PdNiPt₂Te₈ [P-1]; LDA; computed energy gap 0.0 eV
USrCa₂O₆ [R-3]; DD-r2SCANH; computed energy gap 5.4 eV
Al₂Ga₃P₅ [C2], (100) facet, 4.3 Å film; LDA; computed energy gap 0.9 eV
CuBOSe [Cc], at 1.5 GPa; HISS+SOC; computed energy gap 2.9 eV
ZnSiO₃ [Amm2]; TASK; computed energy gap 5.1 eV
MgScSb [P4/nmm]; r²SCAN; computed energy gap 0.0 eV
C₁₆H₁₁ClO₂ [P-1]; HSE06; computed energy gap 3.6 eV
C₅H₆ClN₃O₂ [P-1]; HSE06; computed energy gap 3.2 eV
MoLi₄Br₆F [F-43m]; r2SCAN+U+rVV10; computed energy gap 3.0 eV
CeThO4 [R-3m]; HSE06; computed energy gap 3.5 eV
PaInNaCl₆ [P-31c]; HSE06; computed energy gap 3.4 eV
CsRbCdBr4 [P21/m]; HSE06; computed energy gap 4.4 eV
BaAl2TiO6 [P4/mmm], on the lattice of BaAl2HfO6; GW (G0W0 from r2SCAN); computed energy gap 1.2 eV
Fe₃O₅B ludwigite [Pbam]; r2SCAN+U; computed energy gap 1.1 eV
Zr2NiAl [Pmm2]; optB86b-vdW; computed energy gap 0.0 eV
CuGeP₂ [I-42d]; LDA; computed energy gap 0.0 eV
Cu1.875Au0.125O [Pn-3m], random alloy; HSE06; computed energy gap 1.9 eV
chalcopyrite ZnGeN₂; HSE06@PBE; computed energy gap 3.0 eV; vs observed: ZnGeN2 (orthorhombic, Pna21): band gap = 3.3 eV (direct)
SnZn₂Rh₃ [P-3m1]; r²SCAN; computed energy gap 0.0 eV
LuFe2O4 [R-3m]; r²SCAN; computed energy gap 0.5 eV; vs observed: optical gap = 0.5 eV (roughly, the onset of charge transfer from Fe²⁺ to Fe³⁺, at an unstated temperature, from optical transmittance, on a single crystal)
tetragonal TbPO₄; HSEsol (remark: 4f levels left out); computed energy gap 7.9 eV
B₂PSb [R3m], at 12 GPa; CAM-B3LYP; computed energy gap 3.6 eV
Cu3NiS4 [I-42m]; r²SCAN; computed energy gap 0.0 eV
Au₂PtLa₈, (110)-oriented slab, about 10 Å thick (on the ordered crystal's own axes), with Lu for the outermost La; HISS; computed energy gap 0.0 eV